DFT results

Compound & Space group & experiment & Functional & Remark & Result \\
\hline
lutetium orthoniobate & P2/c & - & GW (G0W0 from r2SCAN) & - & computed minimum vertical gap between the valence and conduction bands 5.66 eV; quasiparticle weight at the valence band maximum 0.77; CBM quasiparticle weight Z 0.80; bandgap calculated with spin–orbit coupling (SOC) 5.38 eV; computed lowest direct bandgap including spin-orbit interaction 5.63 eV \\
NpBiRb$_2$Te$_4$ & P2/m & - & HSE & - & computed minimum vertical gap between the valence and conduction bands 1.83 eV \\
MgCaSrF$_6$ & P$\bar{3}$1c & - & HSE & - & computed minimum vertical gap between the valence and conduction bands 9.06 eV; bandgap calculated with spin–orbit coupling (SOC) 9.06 eV \\
HgCuSCl & Pmma & HgCuSCl (orthorhombic): band gap 1.52 eV (298 K) & HSE & - & computed minimum vertical gap between the valence and conduction bands 2.16 eV; bandgap calculated with spin–orbit coupling (SOC) 2.06 eV; computed lowest direct bandgap including spin-orbit interaction 2.16 eV \\
Ga$_3$NaFr$_2$F$_{12}$ & R$\bar{3}$m & - & r²SCAN & - & computed minimum vertical gap between the valence and conduction bands 6.53 eV; bandgap calculated with spin–orbit coupling (SOC) 6.47 eV; computed lowest direct bandgap including spin-orbit interaction 6.49 eV \\
alpha-zinc molybdenum oxide & - & optical gap 3.96 eV (roughly, as the cut-off of a 2 mm thickness, at an unstated temperature, by optical transmission, on a single crystal) & HSE & - & computed minimum vertical gap between the valence and conduction bands 5.17 eV; bandgap calculated with spin–orbit coupling (SOC) 5.10 eV \\
Cs₂U₃RuO₁₂ & No. 166 & - & r²SCAN & - & computed minimum vertical gap between the valence and conduction bands 0.49 eV; bandgap calculated with spin–orbit coupling (SOC) 0.40 eV \\
Mg$_2$PoTe & I$\bar{4}$2d & - & HSE06+D3 & - & computed minimum vertical gap between the valence and conduction bands 2.70 eV; density 4.78 g/cm^3 \\
CsHoGeSe3 & P21/m & - & HSE & 4f levels left out & computed minimum vertical gap between the valence and conduction bands 1.61 eV \\
RuRbH$_2$Cl$_8$ & P$\bar{1}$ & - & HSE & - & computed minimum vertical gap between the valence and conduction bands 1.97 eV \\
Ga$_2$Zn$_2$O$_5$ & R3m & - & HSE & - & computed minimum vertical gap between the valence and conduction bands 3.01 eV; bandgap calculated with spin–orbit coupling (SOC) 2.99 eV \\
LiGdS2 & I41/amd & - & HSE & - & computed minimum vertical gap between the valence and conduction bands 2.94 eV \\
MgS & F-43m & - & r²SCAN & - & computed minimum vertical gap between the valence and conduction bands 4.14 eV \\
CeLa$_2$Tl$_3$Se$_6$ & C2/m & - & HSE & - & computed minimum vertical gap between the valence and conduction bands 2.58 eV \\
Co$_3$LaO$_6$ & C2/m & - & HSE & - & computed minimum vertical gap between the valence and conduction bands 4.17 eV; bandgap calculated with spin–orbit coupling (SOC) 4.12 eV \\
AgCuIn2S4 & I-4 & - & r²SCAN & - & computed minimum vertical gap between the valence and conduction bands 0.44 eV \\